Computed values

crystal, space group, functional, volume [Å³/atom], measured
Na5Pb2H, Immm, r²SCAN, 27.5, -
zinc-blende AlAs, F-43m, PBE+rVV10L, 23.3, volume = 22.67 Å³/atom (diffraction)
Ni1 Sc1 Si2, Cmcm, r²SCAN, 14.7, -
TaWC, P3m1, PET-MAD-S 1.6 (machine-learned potential), 13.1, -
B11 ZrAg, P4/nmm, rVV10, 20.6, volume = 19.85 Å³/atom (diffraction)
Al1 Cu2 Ga1 Ni4, Pmm2, r²SCAN, 11.3, -
Au1 Br2 Cl2 Tl1, C2/c, r²SCAN+rVV10, 28.6, -
K1 O6 Sb2 Sr1, P4/mmm, r²SCAN, 13.5, -
Pd8 Sb4 Y3, Fm-3m, r²SCAN, 19.2, -
Al1 Ga1 In1 P3, P3m1, PET-OMAD-S (machine-learned potential), 21.9, -
Tl3PaSe4, I-43m, r²SCAN+rVV10, 30.6, -
C2 Si1 W1, R3m, MACE-MPA-0 (machine-learned potential), 11.5, -